With r2SCAN+rVV10, we obtain for ordered Cd0.5Zn0.5Se [R3m] an electric field gradient (EFG) V_zz at cadmium nuclei of -0.92 ×10²¹ V/m², a η of the EFG at Cd of 0.00, an electric field gradient (EFG) V_zz at zinc nuclei of -0.60 ×10²¹ V/m², a η of the EFG at Zn of 0.00, a size of the Zn NMR quadrupolar coupling C_Q of 1.76 MHz and a highest NQR transition frequency for Zn of 0.529 MHz.
Calculations on La3BO3N2 [Pnma] with r²SCAN yield a B/G ratio of 2.34, a longitudinal wave velocity of 5.70 km/s, a transverse speed of sound of 2.97 km/s, a mean sound speed of 3.32 km/s, a Debye temperature of 406 K and a glass limit of κ_lat of 1.1 W/(m·K).
With LAK, we obtain for AgNiP [F-43m] (on the lattice of CuNiP) a net magnetic moment μ of 0.00 μ_B/atom.
With LAK, we obtain for Ir2Zr2Ca [I4/mmm] (-3% biaxial strain parallel to (001)) a calculated band gap E_g of 0.00 eV.
Calculations on Ni6La12Te [Im-3] with r²SCAN yield a Drude plasma frequency of 1.61 eV, an RMS Fermi velocity of 1.46 ×10⁵ m/s and a bulk resistivity × electron mean free path of 31.0 ×10⁻¹⁶ Ω m².
Calculations on holes in AuLaBaTe3 [Cmcm] with HSE06 with spin–orbit coupling yield a maximum power factor divided by relaxation time at room temperature of 3.9 ×10¹⁰ W/(m K² s), a maximum power factor divided by relaxation time at 600 K of 12 ×10¹⁰ W/(m K² s) and a maximum power factor divided by relaxation time at 900 K of 20 ×10¹⁰ W/(m K² s).
Calculations on ordered In0.6Al0.2Ga0.2P0.2As0.8 [C2] with HSE12 (remark: doubtful: it includes the strain energy of another functional's geometry) yield a ΔH_mix relative to In3Al2PAs4 (Imm2) and In3Ga2PAs4 (Imm2) of 0.311 meV/atom.
Calculations on Ti2Ba2F11 [P3221] with r2SCAN+U yield a local magnetic moment on Ti of 0.37 μB.
With r²SCAN, we obtain for AlEu3Na3P4 [P63mc] a Drude plasma frequency of 0.29 eV, an RMS Fermi velocity of 1.09 ×10⁵ m/s, a bulk resistivity × electron mean free path of 834 ×10⁻¹⁶ Ω m², a minimum unscreened plasma frequency of 0.21 eV, a plasma frequency along the direction where it is highest of 0.40 eV and a ρ × λ (best axis) of 437 ×10⁻¹⁶ Ω m².
With vdW-DF3-opt2, we obtain for LiAlO2 [P41212] a v_L of 7.98 km/s, a transverse sound speed c_T of 4.44 km/s and a Debye temperature of 669 K. When LiAlO2 (phase not stated) is measured, the Debye temperature is 676 K (calorimetric, low-temperature heat capacity).
With r²SCAN, we obtain for GaFe3Nb2 [P63/mmc] an unscreened Drude plasma frequency ħω_p of 2.41 eV, a smallest principal value of unscreened ħω_p of 2.31 eV, a lowest-energy plasmon of 19.07 eV, a solar absorptance of an opaque sample of 38 %, a visible light transmittance of a 10 nm film of 17 % and a bandwidth of hyperbolic dispersion of 0.00 eV.
With vdW-DF-cx, we obtain for TiSSe [Pc] (remark: doubtful: it includes the strain energy of another functional's geometry) a formation energy of -0.98 eV atom⁻¹.
With HSE06 with spin–orbit coupling, we obtain for negative charge carriers (e⁻) in FeSn2C6N6 [P-3] a Seebeck coefficient (1e+18 cm⁻³ doping, 300 K) of -681 μV/K, a Seebeck coefficient (1e+19 cm⁻³ doping, 300 K) of -482 μV/K, a Seebeck coefficient (1e+20 cm⁻³ doping, 300 K) of -286 μV/K and a Seebeck coefficient (1e+21 cm⁻³ doping, 300 K) of -106 μV/K.
Calculations on RhMgY [Pnma] with r²SCAN yield an avg. Bader charge (Y) of 1.57 e, an avg. Bader charge (Mg) of 1.41 e and an avg. Bader charge (Rh) of -2.98 e.
Calculations on a random alloy of Pd0.733Zn0.267Cu [Pm-3m] with r²SCAN (remark: The cell didn't keep the structure that is given, since its atoms lie 0.32 Å (rms) from their sites and it was strained by 10%, so its values are those of a distorted form) yield a mixing energy per atom (ΔE_mix) of -56.5 meV/atom, a symmetric Margules parameter W of -0.578 eV per shared site, a density of 10.13 g/cc and a volume expansion relative to Vegard's rule of 1.5 %.
With PET-OMat-S (machine-learned potential), we obtain for MgGe2SnSe4 [Cmmm] an atomic volume of 23.8 A^3/atom.
Calculations on PdRbCsS2 [Imm2] with r2SCAN+rVV10 yield a size of the Rb NMR quadrupolar coupling C_Q of 15.4 MHz, a highest NQR transition frequency for Rb of 8.20 MHz, an electric field gradient (EFG) V_zz at sulfur nuclei of -9.98 ×10²¹ V/m², a η of the EFG at S of 0.35, a size of the S NMR quadrupolar coupling C_Q of 16.8 MHz and a highest NQR transition frequency for S of 8.54 MHz.
With PET-OMat-S (machine-learned potential), we obtain for WZ aluminium arsenide (-1.2% [0001] uniaxial strain) an atomic volume of 23.4 A^3/atom. Experimentally, unstrained AlAs (F-43m) has a volume of 22.67 Å³/atom (diffraction).
Calculations on C14H16FeN2O6 [P21/c] with r2SCAN+rVV10 yield a distance between the nearest hydrogen and oxygen atoms of 0.98 Å, a distance between the nearest hydrogen and carbon atoms of 1.08 Å, a distance between the nearest carbon and oxygen atoms of 1.26 Å, a distance between the nearest nitrogen and carbon atoms of 1.34 Å, a d_NN(C–C) of 1.39 Å and a distance between the nearest iron and oxygen atoms of 2.09 Å.
With HSE06 with spin–orbit coupling, we obtain for the Ga0.5625Al0.4375N/AlN heterojunction, pseudomorphic on AlN(10−10) (remark: this method failed a lab check: barrier for holes) a valence band offset (Ga0.5625Al0.4375N relative to AlN) of 0.528 eV.
Calculations on Cu2AuSiS4 [I-42m] with r²SCAN (remark: doubtful: the average over energy may be far from the value at the Fermi level itself, and can even change the other way) yield a DOS within ~0.4 eV of E_F of 0.503 states/eV per atom.
With r²SCAN, we obtain for TaMn8Ru3 [P3m1] an occupation n_5d per Ta atom of 4.1, an occupied Ta 5d band centre relative to E_F of -2.66 eV, an occupation n_3d per Mn atom of 5.7, an occupied Mn 3d band centre relative to E_F of -2.90 eV, an occupation n_4d per Ru atom of 7.4 and an occupied Ru 4d band centre relative to E_F of -2.60 eV.
Calculations on HfTiFeCo [F-43m] with r²SCAN yield a net magnetization of 0.22 T and a degree of spin polarisation at the Fermi energy of 70 %.
With r2SCAN+rVV10 with HSE06 band edges, we obtain for a vacant Te site (Va(Te)) in ordered Mg0.5Cd0.5Te [P-4m2] (at the allowed chemical potentials that minimize its formation energy) (remark: further charges may be stable) a formation energy (E_F = E_g/2) of 2.12 eV.
With Boltzmann equation in PET-MAD, on a structure that the potential relaxed and DFT didn't, we obtain for Pd4CuO5 [P42/m] (temperature: 300) a proportion of lattice thermal conductivity due to interband phonon tunnelling at room temperature (Boltzmann transport, machine-learned interatomic potential) of 1.00 %, a MLIP-BTE ratio of four-phonon to total scattering for heat-conducting modes at room temperature of 7.0 %, a cutoff MFP giving half of the total lattice thermal conductivity at room temperature by the BTE with a machine-learned force field of 113.3 nm, a lattice contribution to the a-axis thermal conductivity at room temperature (MLFF + BTE) of 34.36 W/(m·K), a b-axis lattice thermal conductivity at room temperature (machine-learned interatomic potential, phonon BTE) of 34.36 W/(m·K) and a lattice thermal conductivity along the c axis at room temperature (BTE, MLIP) of 37.44 W/(m·K).
With r²SCAN, we obtain for MgZrIn6 [P4/mmm] a formation energy of -0.16 eV atom⁻¹.
Calculations on BiCa3P [Pnma] with r2SCAN+rVV10 yield an occupation n_6s per Bi atom of 1.8, a mean energy of the filled bismuth 6s states measured from the valence band edge of -9.73 eV, an occupation n_6p per Bi atom of 4.9, a mean energy of the filled bismuth 6p states measured from the valence band edge of -1.08 eV, an occupation n_3p per P atom of 5.0 and a mean energy of the filled phosphorus 3p states measured from the valence band edge of -1.54 eV.
With r²SCAN, we obtain for trizinc tellurate [R3] an elastic tensor component C11 of 290 GPa, an elastic tensor component C12 of 159 GPa, an elastic tensor component C13 of 103 GPa, an elastic tensor component C33 of 241 GPa, an elastic tensor component C44 of 38.5 GPa and an elastic tensor component C14 of 17.5 GPa.
With r²SCAN, we obtain for Sn3PdNi2Sc3 [P-62m] a Drude plasma frequency of 2.86 eV, an RMS Fermi velocity of 4.21 ×10⁵ m/s, a bulk resistivity × electron mean free path of 27.4 ×10⁻¹⁶ Ω m², a minimum unscreened plasma frequency of 0.93 eV, a plasma frequency along the direction where it is highest of 4.78 eV and a ρ × λ (best axis) of 10.3 ×10⁻¹⁶ Ω m².
Calculations on InZnAgTi [P4mm] with PET-OMAD-S (machine-learned potential) yield a G_H of 39.39 GPa, a VRH-averaged elastic modulus E of 104.6 GPa, a single-crystal elastic constant C11 of 146.7 GPa, a single-crystal elastic constant C12 of 74.61 GPa, a single-crystal elastic constant C13 of 85.67 GPa and a single-crystal elastic constant C33 of 128.2 GPa.
With r2SCAN+rVV10, we obtain for the PdTe2(0001)/rhombohedral LaAlO3(0001) interface a shortest interatomic distance across the interface of 2.84 Å and an interfacial dipole of 0.51 eV.
With HSE06 with spin–orbit coupling, we obtain for negative charge carriers (e⁻) in barium phosphinate [Ccce] a Seebeck coefficient (1e+18 cm⁻³ doping, 600 K) of -555 μV/K, a Seebeck coefficient (1e+19 cm⁻³ doping, 600 K) of -358 μV/K, a Seebeck coefficient (1e+20 cm⁻³ doping, 600 K) of -175 μV/K and a Seebeck coefficient (1e+21 cm⁻³ doping, 600 K) of -74 μV/K.